Computed values

According to GW (G₀W₀@r2SCAN), MgBeSn2As4 in I-4, no. 82 has a calculated least direct gap of 1.41 eV, a quasiparticle weight at valence top of 0.76, a quasiparticle weight at conduction bottom of 0.77, a calculated band gap with spin-orbit coupling of 1.31 eV and a calculated least direct gap with spin-orbit coupling of 1.31 eV.
At the HSE06 hybrid DFT level, BaMnTeO6 in P312, no. 149 shows a sizes of the largest moments within atomic spheres (Mn) of 2.65 μB.
According to r2SCAN meta-GGA, TiNbGaAl in Pmmm, no. 47 has a volume of 16 Å³ per atom.
According to HSE06 hybrid DFT, the (10-2) facet of CaMnF5 in C2/c, no. 15 (outermost layer F, subsurface CaMnF3, from the bulk band edges) has a surface electron affinity of 4.0 eV.
According to r2SCAN + spin-orbit coupling, electrons in NiGeS3 in C2/m (remark: The undoped crystal's own electrons and holes change the coefficient by 10 μV/K or more up to 10¹⁸ per cm³ at 900 K, and the second set's often at heavier doping and lower temperature too. Those values hang on the gap, and on giving electrons and holes the same relaxation time. r2SCAN usually makes a gap too narrow) has a Seebeck coefficient at 600 K (doping 1e+18 per cm³) of -654 μV/K, a Seebeck coefficient at 600 K (doping 1e+19 per cm³) of -457 μV/K, a Seebeck coefficient at 600 K (doping 1e+20 per cm³) of -268 μV/K and a Seebeck coefficient at 600 K (doping 1e+21 per cm³) of -126 μV/K.
According to r2SCAN meta-GGA, Y3CuGa2Al3 in P-62m, no. 189 has a permittivity at 633 nm (ε1) of 2.3 and a permittivity at 633 nm (ε2) of 22.
At the DD-RSH-CAM level, Se vacancy in MgHg2Cd2Se5 in I-4m2 (site 2c at 0 0.5 0.25) shows a transition level above valence band (+2/0) of 1.14 eV and a transition level below conduction band (+2/0) of 0.22 eV.
At the r2SCAN meta-GGA level, Y substituting for Sr (12-fold site) in Sr6ZnIn in C2/m, no. 12 (1 in 24) shows a density of states within about 0.4 eV of the Fermi level of 0.923 states/eV per atom.
At the r2SCAN meta-GGA level, Lu3Ir2Ge3 in Cmcm, no. 63 shows an absorption of a small sphere in water (400 to 700 nm) of 14 μm²/μm³ and an absorption of a small sphere in water (700 to 1350 nm) of 6.3 μm²/μm³.
At the r2SCAN meta-GGA level, Cs8(NO2)(N3)7 in Pmm2 shows a net moment of 0.0 μB per atom.
At the r2SCAN+rVV10 level, C8H6ClN2S2 in P21, no. 4 shows a mean Bader basin volume (C) of 9.4 Å³, a mean Bader basin volume (H) of 6.3 Å³, a mean Bader basin volume (N) of 16.1 Å³, a mean Bader basin volume (S) of 22.1 Å³ and a mean Bader basin volume (Cl) of 28.1 Å³.
According to r2SCAN meta-GGA, BaRuOF4 in Pbcm, no. 57 has a largest spin moment within a sphere of 0.93 μB and a best other order less best altermagnet of -50 meV per magnetic atom.
At the r2SCAN meta-GGA level, Ni5Te in P-62m, no. 189 shows a shear modulus of 61.5 GPa, a Young's modulus of 166 GPa, a Poisson ratio of 0.35, a density of 9.78 g/cm³, a hydrostatic bulk modulus of 181 GPa and a universal anisotropy index of 0.14.
At the r2SCAN meta-GGA level, glassy W–Nb–Si (57 at.% W, 12 at.% Nb and 31 at.% Si) (remark: a learned potential made the glass; this method failed its lab check) shows a total thermal conductivity (100 K) of 1.77 W/(m K), a total thermal conductivity (150 K) of 2.51 W/(m K), a total thermal conductivity (200 K) of 3.22 W/(m K), a total thermal conductivity (250 K) of 3.92 W/(m K), a total thermal conductivity (400 K) of 6.07 W/(m K) and a total thermal conductivity (500 K) of 7.54 W/(m K).
According to r2SCAN meta-GGA, Sr2PuO4 in Pbam has an energy above hull of 0.0 meV/atom, a cohesive energy of 5.87 eV/atom, a density of 7.10 g/cm³ and a formation energy with spin-orbit coupling of -3.296 eV/atom.
According to r2SCAN meta-GGA, LiCa5Zn5Sn in Imm2, no. 44 has a density of states within about 0.4 eV of the Fermi level of 0.505 states/eV per atom and a highest zone-centre vibration of the computed cell of 277.5 cm⁻¹.
At the r2SCAN+SOC level, BaSc2Te4 in Cccm, no. 66 shows a calculated band gap of 1.8 eV.
At the HSE06 + spin-orbit coupling level, electrons in BaSnTeO6 in P-31c shows a Seebeck coefficient at 600 K (doping 1e+18 per cm³) of -482 μV/K, a Seebeck coefficient at 600 K (doping 1e+19 per cm³) of -288 μV/K and a Seebeck coefficient at 600 K (doping 1e+20 per cm³) of -120 μV/K.
According to r2SCAN meta-GGA, the (111) facet of In2Ti2O7 in C2/m, no. 12 has a surface energy of 1.1 J/m².
At the vdW-DF3-opt2 level, monoclinic Cu2GeS3 in Cc shows a bulk modulus of 77 GPa.
At the r2SCAN+D3(BJ) level, gamma-gallium(II) selenide in R3m, no. 160 (-2% uniaxial strain along [1-100]) shows an energy relative to the unstrained cell of 2.978 meV/atom and a uniaxial stress, positive in tension of -1.948 GPa.
According to r2SCAN meta-GGA, V5Si3 in I4/mcm has a unscreened plasma energy of free electrons of 2.14 eV, a least unscreened plasma energy over polarisations of 2.07 eV, a lowest plasmon of 21.56 eV, a sunlight absorbed by an opaque piece of 41 %, a daylight through a 10 nm film of 20 % and a width of hyperbolic range of 0.00 eV. In the lab, it shows a plasma energy of 2.9 eV (Drude fit to optical constants).
According to r2SCAN+rVV10 shifted to the HSE06 gap, Cs2Rb3Cl5 in C2/m, no. 12 has a refractive index at long wavelengths of 1.56, an electronic permittivity of 2.42, a refractive index at 589 nm of 1.57, a birefringence at long wavelengths of 0.007, a birefringence at 589 nm of 0.007 and a Abbe number of 49.
At the vdW-DF3-opt1 level, tetraarsenic triselenide in R-3m, no. 166 shows a lowest optical phonon at the zone centre (negative if imaginary) of 38.47 cm⁻¹.